Formula & Space group & Case & Functional & Remark & Result & expt. \\
\hline
FrNaTe & P4/nmm, tetragonal & - & r²SCAN+rVV10 & - & energy above hull 0.0 meV/atom; density 5.09 g/cm³; formation energy with spin-orbit coupling -1.199 eV/atom & - \\
Mg4CdHgS6 & P1 & on the lattice of Mg4CdHgSe6 & hybrid DFT (HSE06) & - & mean electron mass 0.24 m_e & - \\
Cs₄CdCl₆ & R-3c, rhombohedral & - & r²SCAN+rVV10 & - & distance to the next valence band 0.00 eV & - \\
KTl3Cr2O8 & P-3m1 & - & r²SCAN shifted to the HSE06 gap & - & refractive index at long wavelengths 2.14; electronic permittivity 4.60; refractive index at 589 nm 2.25; birefringence at long wavelengths 0.012; birefringence at 589 nm 0.036; Abbe number 14 & - \\
Cs2CaHg2Se4 & C2/m & - & r²SCAN+rVV10 & - & energy of formation -1.17 eV/atom & - \\
CsBaPuCl₆ & P-31c, trigonal & - & r²SCAN+U & - & magnetisation 0.16 T & - \\
CsPbInSe₃ & Cmcm, orthorhombic & - & r²SCAN+rVV10 & - & volume 34.0 Å³/atom & - \\
a-P₀.₇Al₀.₃O₂.₂/GaN heterojunction & - & - & r²SCAN with hybrid band edges & a learned potential made the glass & hole barrier 1.409 eV & - \\
Ta₂PdS₆ & C2/m, monoclinic & (001)-plane biaxial strain: +0.75% & r²SCAN+D3(BJ) & - & calculated band gap 0.00 eV & Ta2PdS6 (C2/m): band gap = 0.82 eV (nanostructure, 3 layers) \\
C₁₀H₆AgNO₂ & C2/c, monoclinic & - & hybrid DFT (HSE06) & - & calculated least direct gap 3.01 eV; calculated band gap with spin-orbit coupling 2.95 eV & - \\
Mg14MnCrO16 & Pmmm & - & r²SCAN+U & - & hole mass (along a) 2.9 m_e & - \\
Mg₄Ga₅ & C2/m, monoclinic & - & DFT (r2SCAN) & - & plasma frequency 5.93 eV; rms Fermi velocity 9.60 ×10⁵ m/s; resistivity times mean free path 14.3 ×10⁻¹⁶ Ω m²; lowest plasma frequency 5.16 eV; highest plasma frequency 6.69 eV; resistivity times mean free path along best axis 11.6 ×10⁻¹⁶ Ω m² & - \\